DFT results

We ran r2SCAN meta-GGA on N4SrZn3Zr [No. 84] and found that its atomic volume is 14 Å3/atom.

We ran PBEsol+D3 on CsCl-type BrCs [No. 221] and found that its theoretical Eg is 4.5 eV. When it is measured, the band gap is 7.3 eV (CsCl type, mostly low-temperature values).

When hexagonal La2O2S [P-3m1] is calculated with rSCAN, the CBM effective mass is 0.98 m0.

We ran r²SCAN+U on CeO6U2 [No. 15] and found that its mass density is 9.67 g/cm³, its energy above the convex hull of competing phases is 11 meV per atom and its density of states at the Fermi energy is 0.36 per eV per atom.

When Li2O [No. 225] is calculated with r2SCAN meta-GGA, the atomic volume is 8 Å3/atom. Measurements on it find a volume of 8.22 Å³/atom (diffraction).

When Cd3SnTe4 [No. 123] is calculated with DFT (PBE), the electronic DOS in a window of about ±0.2 eV centered on the Fermi energy is 0.286 states/eV per atom.

When BaMg2N2 [No. 164] is calculated with r2SCAN meta-GGA, the atomic volume is 16 Å3/atom.

When BeO [P63/mmc] (no spin) is calculated with DFT (PBE), the mass density is 2.17 g/cm³ and the E_coh per atom is 6.06 eV per atom. As measured, BeO (P63mc) has a cohesive energy of 6.12 eV per atom (heats of formation). As measured, BeO (alpha, hexagonal, P63mc) has a density of 3 g/cm³.

We ran r2SCAN meta-GGA on Cr4Mn2S7Se [No. 160] and found that its mass density is 3.93 g/cm³, its energy above the convex hull of competing phases is 1 meV per atom and its E_coh per atom is 4.19 eV per atom.

When BaHgO2 [R-3m] is calculated with r²SCAN, of the electrons alone, at long wavelengths, the real part of the refractive index is 1.851 and the optical anisotropy Δn is 0.270.

When the (11-20) surface of In2CTe [R3m] (6.0 Å film) is calculated with DFT (PBE), the theoretical Eg is 0.3 eV.

When rocksalt BrK [No. 225] is calculated with r²SCAN+D3(BJ), the reciprocal of the direction-averaged inverse hole effective mass is 1.367 m0.

We ran DFT (PBEsol) on Al2BInN4 [No. 111] (-2% uniaxial strain along [001]) and found that its K0 is 215 GPa.

When ordered Mg0.5Zn0.5O [No. 156] (-1.5% uniaxial strain along [1-100]) is calculated with DFT (PBE), the static dielectric constant ε0 is 8.

When alpha-cristobalite GeO2 (-1.2% biaxial strain in the (001) plane) is calculated with DFT (PBEsol), the wavenumber of the lowest-lying optical phonon at the Brillouin zone centre (negative if imaginary) is 70.88 cm⁻¹.

When In substituting for Cd in CdAl2SO3 [R-3m] (1 in 4) is calculated with DFT (PBEsol), the substitution energy is 0.2 eV.

We ran r2SCAN meta-GGA on BaO3V [No. 221] and found that its K0 is 187 GPa.

We ran r2SCAN meta-GGA on KBaOs2O6 [Fm-3m] and found that its mass density is 8.71 g/cm³, its energy above the convex hull of competing phases is 72 meV per atom, its E_coh per atom is 5.28 eV per atom and its density of states at the Fermi energy is 0.26 per eV per atom.

When MnNa2O3 [No. 70] is calculated with r²SCAN+U, the mass density is 4.05 g/cm³ and the energy above the convex hull of competing phases is 13 meV per atom.

When HgInAlTe4 [I-4] is calculated with HSE06 hybrid DFT, the theoretical minimum direct energy gap is 1.74 eV.

We ran r2SCAN meta-GGA on Ba2MgGa3 [P6/mmm] and found that its net spin moment is 0.1 μB/atom.

We ran PBEsol with the coupling to phonons on Pd5Th [No. 65] and found that its γ is 4.45 mJ/(mol K²).

When isoferroplatinum (FePt3) is calculated with DFT (PBE) (remark: not the ground state), the electronic DOS in a window of about ±0.2 eV centered on the Fermi energy is 1.107 states/eV per atom, the Fermi-surface average of vF is 3.172 10⁵ m/s, the degree of spin polarisation around EF is -36.29 % and the largest local spin magnetic moment μ_spin is 3.259 Bohr magnetons. In the lab, it shows an ordered moment of 3.3 μB (for Fe, neutron diffraction).

When liberite (BeLi2O4Si) is calculated with DFT (PBE), the net spin moment is 0.0 μB/atom.

When YNb3O6 [P-62m] is calculated with DFT (PBE), the atomic volume is 13 Å3/atom.

We ran MACE-MPA-0+D3(BJ) (machine-learned potential) on a 2D slab of SSeW and found that its formation energy is -0.7 eV per atom.

When Al2H3Rb2 [No. 12] is calculated with r2SCAN meta-GGA, the atomic volume is 25 Å3/atom.

When threefold vacancy beside Y in HfO2, 4 nm on 3.3 nm of SiO2 is calculated with HSE06 defect levels and relaxation energies in a Poisson and trap-rate device model, the memory window ΔVth is 4.10 V, the base-10 logarithm of the retention time t_ret in s is 6.83 and the log₁₀(t_erase/s) is -0.975.

We ran DFT-LDA on B1 CaO (at 12 GPa) and found that its reciprocal of the direction-averaged inverse hole effective mass is 0.771 m0, its shear modulus (VRH average) is 103.6 GPa, its Young's modulus (Voigt–Reuss–Hill average) is 261.1 GPa, its elastic stiffness constant C11 is 380.4 GPa and its elastic stiffness constant C12 is 81.38 GPa. Measurements on CaO (Fm-3m) at ambient pressure find a shear modulus of 74 GPa (single crystal, 273 K), a Young's modulus of 181 GPa (polycrystal, 273 K) and a C11 of 222 GPa (298 K). Measurements on CaO (lime, Fm-3m) at ambient pressure find a C12 of 60 GPa (single crystal, 298 K).

When BCa2N5 [No. 12] is calculated with r2SCAN meta-GGA, the formation energy is -0.8 eV per atom.

When F3Ge [No. 4] is calculated with G0W0 with the Bethe-Salpeter equation (from r²SCAN), the theoretical optical gap E_opt from G_0W_0 plus the Bethe-Salpeter equation is 6.78 eV, the lowest G₀W₀-BSE excitation energy at Q = 0 is 6.78 eV and the theoretical exciton binding energy included in the optical gap is 1.11 eV.

We ran an optimally tuned hybrid with spin-orbit coupling on PbS [No. 12] and found that its theoretical Eg is 0.8 eV. Measurements on PbS (Fm-3m) find a band gap of 0.42 eV (300 K).